Task: estimate the r²SCAN result for luzonite-type InGa3P4 (P-43m).
Answer: 1D u_rms(In) at 0 K 0.039 Å, 1D u_rms(Ga) at 0 K 0.042 Å and 1D u_rms(P) at 0 K 0.047 Å

Task: estimate the r2SCAN+rVV10 result for monoclinic Ga2O3(100) with a MgH2(110) overlayer.
Answer: work of separation 0.740 J/m2, shortest distance across the interface 1.65 Å and interfacial dipole energy 0.459 eV

Q: What does PET-OMat-S+D3(BJ) (machine-learned potential) give for chalcopyrite copper gallium diselenide (+0.75% biaxial strain in the (110) plane)?
A: The volume is 21.9 Å³/atom.
In the lab, unstrained CuGaSe2 (I-42d) shows a volume of 21.76 Å³/atom (293 K, diffraction).

Q: What does LDA give for Sc8CN3 (R-3m) (compare: mixture)?
A: The volume V calculated within the local density approximation (LDA) is 15.43 Å³/atom and the energy of formation ΔEf (DFT-LDA) is -1.297 eV atom⁻¹.

Task: estimate the SevenNet-0 (machine-learned potential) result for ordered Ge0.25Si0.75 (P-4m2).
Answer: volume 21.1 Å³/atom

Task: estimate the r²SCAN result for ScRbGeBr6 (P312).
Answer: average ε∞ 3.477, long-wavelength index of refraction (isotropic average) 1.865 and optical anisotropy Δn (ne − no) -0.280

Q: What does r²SCAN give for Ga2Al3N5 (R3m)?
A: The direction-averaged hole mass mh (harmonic mean) is 0.590 m_e.

Task: estimate the GAM result for FeLiF6 (P312).
Answer: GH 12.62 GPa, Young's modulus (Voigt–Reuss–Hill average) 32.86 GPa, elastic constant C11 45.98 GPa, elastic constant C12 17.75 GPa, elastic constant C13 14.94 GPa and elastic constant C33 63.88 GPa

Q: What does r²SCAN give for Mn2TaB4 (Immm)?
A: The unscreened intraband plasma energy is 3.97 eV, the unscreened plasma energy (minimum over polarisation directions) is 3.75 eV, the solar absorptance of an opaque sample is 44 %, the light transmittance τv of a 10 nm layer is 21 % and the average interband ε₂ between 800 and 2500 nm is 33.

Task: estimate the r2SCAN+rVV10 with HSE06 band edges result for P-3m1 Rb2PtC2(10-10) on R-3m Sb2Te3(0001).
Answer: valence band lineup (Rb2PtC2 measured from Sb2Te3) 0.538 eV and conduction band lineup (Rb2PtC2 measured from Sb2Te3) 1.81 eV

Task: estimate the r²SCAN result for Ag2GeTeO6 (R3).
Answer: density 6.60 g/cm³

Q: What does r2SCAN+rVV10 with HSE06 band edges give for Ca-site La in Ca8SrAs6 (R-3) (site 6c at 0 0 0.33, in the growth that favours it most) (remark: further charges may be stable)?
A: The charge-state +1 formation energy (EF at the VB maximum) is -0.86 eV.